First-principles data

* InGa2N3 (space group Imm2), (010) surface, 20.0 Å film: GGA-PBEsol computed band gap 0.73 eV
* Ba2OsH6 (space group Fm-3m): the study of doping limits (r2SCAN, against HSE06's band edges) p-type doping limit above the valence-band top 0.50 eV, n-type doping limit below the conduction-band bottom -0.34 eV
* α-B: r²SCAN lattice constant a 4.900 Å, lattice constant c 12.52 Å, density 2.483 g/cm³, mean distance to the nearest neighbour 1.720 Å [expt.: a = 4.908, c = 12.567 Å (α-rhombohedral); B (α, R-3m): density = 2.46 g/cm³ (298 K)]
* VFeP (space group F-43m): GGA-PBEsol (remark: doubtful: the gap is so narrow that the bands may be inverted) electron effective mass 0.42 m_e
* Co4NiSi10 (space group Immm): PET-OMat-S (machine-learned potential) lowest optical phonon at the zone centre (negative if imaginary) 101.1 cm⁻¹
* ZrTeSe (space group P3m1): rev-vdW-DF2 formation energy -1.13 eV/atom
* PbSnS2 (space group R-3m): GGA-PBE density 6.21 g/cm³, energy above competing phases 27 meV/atom, cohesive energy 3.53 eV/atom, states at Fermi level 0.006 per eV per atom [expt.: PbSnS2 (teallite, Pnma): density = 6.57 g/cm³ (calculated from X-ray cell)]
* MnCrWO6 (space group P42nm): r2SCAN+U density 6.75 g/cm³
* MgGe (space group P4/mmm): r²SCAN density 4.29 g/cm³, energy above competing phases 219 meV/atom, cohesive energy 2.84 eV/atom, states at Fermi level 0.34 per eV per atom
* Mn2PtTe3I2 (space group P-3m1): r2SCAN+rVV10 density 6.93 g/cm³, energy above competing phases 17 meV/atom, cohesive energy 3.52 eV/atom, states at Fermi level 0.15 per eV per atom
* BiCdS2Cl (space group Pnma): r²SCAN density 5.78 g/cm³, energy above competing phases -17 meV/atom, cohesive energy 2.92 eV/atom
* Ba2CuO2Br (space group R-3m), on the lattice of Ba2CuO2Cl: HSE computed smallest direct gap 3.786 eV
* Th2Pd2In (space group P4/mbm): r²SCAN density 10.94 g/cm³, energy above competing phases -52 meV/atom, cohesive energy 5.34 eV/atom, states at Fermi level 0.70 per eV per atom
* PbCl2-type BaBrCl (space group Pnma): r²SCAN volume 31.6 Å³/atom
* Zr4Ti3GeO16 (space group P1): r²SCAN shear modulus 76.3 GPa, Young's modulus 201 GPa
* PdO2 (space group P63mc): optB86b-vdW formation energy -0.49 eV/atom
* Pb2HgO2Cl2 (space group C2/m): HSE computed least direct gap 3.34 eV
* Ruddlesden-Popper Sr2TiO4 (space group I4/mmm), -1% biaxial strain in the (001) plane: WC computed band gap 2.02 eV [expt.: unstrained Sr2TiO4 (I4/mmm): band gap = 3.25 eV (powder, photoelectrochemical photocurrent spectrum)]
* CoO(OH) (space group Pmn21): r²SCAN magnetic moment 0.00 μB/atom
* tetragonal GeO2: SevenNet-l3i5+D3(BJ) (machine-learned potential) volume 9.6 Å³/atom [expt.: volume = 9.21 Å³/atom (diffraction)]
* Pt2Pd4GeSi2 (110) surface (space group Amm2), 5.2-Å-thick slab: GGA-PBEsol work function 4.68 eV
* hexagonal TaB2, 8 GPa: r²SCAN resistivity times mean free path, ρλ (in the basal plane) 5.717 10⁻¹⁶ Ω m², resistivity times mean free path, ρλ (along c) 5.336 10⁻¹⁶ Ω m²
* RbHgAs (space group P63/mmc): r2SCAN+rVV10 density 6.37 g/cm³, energy above competing phases -35 meV/atom, cohesive energy 1.99 eV/atom, states at Fermi level 0.03 per eV per atom
* Er2Ir3PtSi4 (space group P-4m2): GGA-PBE (remark: 4f levels left out) computed band gap 0.00 eV
* Ti4AlSnC2 (space group P-6m2): r²SCAN energy above competing phases 5 meV/atom
* 2H-TaS2: r2SCAN+D4 density 6.80 g/cm³, states at Fermi level 0.49 per eV per atom [expt.: density = 6.86 g/cm³ (hexagonal)]
* Fe3Rh (space group P4/mmm): r²SCAN volume 12.6 Å³/atom
* ScPuS3 (space group Pnma): r2SCAN+rVV10 density 5.91 g/cm³, energy above competing phases 12 meV/atom, cohesive energy 5.60 eV/atom
* Ru3Rh4B3 (space group P63mc): r²SCAN volume 11.5 Å³/atom
* Na4SeS (space group P4/mmm): GGA-PBEsol highest zone-centre vibration of the computed cell 241.5 cm⁻¹, energy of mixing from Na2S and Na2Se in the Fm-3m structure 4.13 meV/atom
* Zr2Ag (space group I4/mmm): r²SCAN density of states within about 0.2 eV of the Fermi level 0.543 states/eV per atom, Drude plasma energy (mean over directions) 3.878 eV, Drude plasma energy (in the basal plane) 3.746 eV, Drude plasma energy (along c) 4.131 eV, resistivity times mean free path, ρλ (mean over directions) 16.81 10⁻¹⁶ Ω m², resistivity times mean free path, ρλ (in the basal plane) 17.51 10⁻¹⁶ Ω m²
* Cr2WSbO8 (space group P2): r²SCAN volume 10.6 Å³/atom